Q: What does vdW-DF-cx give for tetragonal VErO4 in I41/amd, no. 141?
A: The cell length a is 7.065 Å and the unit-cell edge length c is 6.223 Å.
In the lab, it shows a = 7.1, c = 6.28 Å (powder XRD).

Q: What does B3LYP give for orthorhombic Sr2Si5N8 in Pmn21, no. 31?
A: The cell length a is 5.742 Å, the b-axis lattice constant is 6.861 Å and the unit-cell edge length c is 9.388 Å.

Task: estimate the r²SCAN result for Zr2PdCu in P4/mmm (+1% uniaxial strain along [110]).
Answer: cell length a 3.349 Å, unit-cell edge length c 6.398 Å, ρ 8.157 g/cm3, average nearest-neighbor distance 2.835 Å, minimum first-shell distance around Pd 2.874 Å and longest center-to-vertex distance in the Pd coordination polyhedron 3.349 Å

Task: estimate the r²SCAN result for Cl replacing Br in hexagonal LaBr3 in P63/m, no. 176 (substitution level 1/18).
Answer: cell length a 8.030 Å, unit-cell edge length c 4.503 Å, avg. dopant–NN distance (11 neighbors) 3.435 Å and lattice volume change on a per-atom basis -0.812 %

Task: estimate the r²SCAN result for O substituting for N (3-fold site) in a sheet of W2N3 (1 in 21).
Answer: cell length a 2.892 Å, thickness between the outermost atoms 5.183 Å, avg. dopant–NN distance (3 neighbors) 2.063 Å and relative variation of the area per atom -0.203 %

Task: estimate the r²SCAN result for hexagonal Ti2Si in P-62m, no. 189.
Answer: cell length a 6.861 Å, unit-cell edge length c 3.457 Å, ρ 4.377 g/cm3 and average nearest-neighbor distance 2.579 Å

Task: estimate the vdW-DF3-opt2 result for cubic MnRu2Ge in Fm-3m, no. 225.
Answer: cell length a 5.963 Å
In experiments on it, a = 5.985 Å (L21, 298 K).

Task: estimate the r²SCAN result for tetragonal In5N2P2Sb in I-4m2, no. 119.
Answer: cell length a 3.960 Å, unit-cell edge length c 29.05 Å, ρ 5.728 g/cm3 and average nearest-neighbor distance 2.387 Å

Q: What does PBEsol give for tetragonal Ni5Fe2Cr in I4/mmm, no. 139 (remark: doubtful)?
A: The cell length a is 4.925 Å, the unit-cell edge length c is 7.087 Å, the ρ is 8.832 g/cm3 and the average nearest-neighbor distance is 2.462 Å.

Task: estimate the r²SCAN result for Cu replacing Ir in trigonal Ir3Sc3Ge2Si in P31m, no. 157 (substitution level 1/9).
Answer: cell length a 6.658 Å, unit-cell edge length c 3.763 Å, avg. dopant–NN distance (12 neighbors) 2.824 Å and lattice volume change on a per-atom basis -0.029 %

Q: What does r²SCAN give for BaSe3 in P-421m?
A: The cell length a is 7.357 Å, the unit-cell edge length c is 4.282 Å, the ρ is 5.362 g/cm3, the average nearest-neighbor distance is 2.630 Å, the minimum first-shell distance around Ba is 3.377 Å and the longest center-to-vertex distance in the Ba coordination polyhedron is 4.282 Å.
Experimentally, it has a = 7.28, c = 4.25 Å (BaS3 type, X-ray powder diffraction) and a density of 5.52 g/cm³ (BaS3 type, X-ray powder diffraction).

Task: estimate the r2SCAN+D3(BJ) result for Sn replacing Te in 1T-NbTe2 in P-3m1, no. 164 (25% Sn-doped).
Answer: cell length a 3.559 Å, unit-cell edge length c 6.859 Å, avg. dopant–NN distance (3 neighbors) 2.904 Å and lattice volume change on a per-atom basis -6.888 %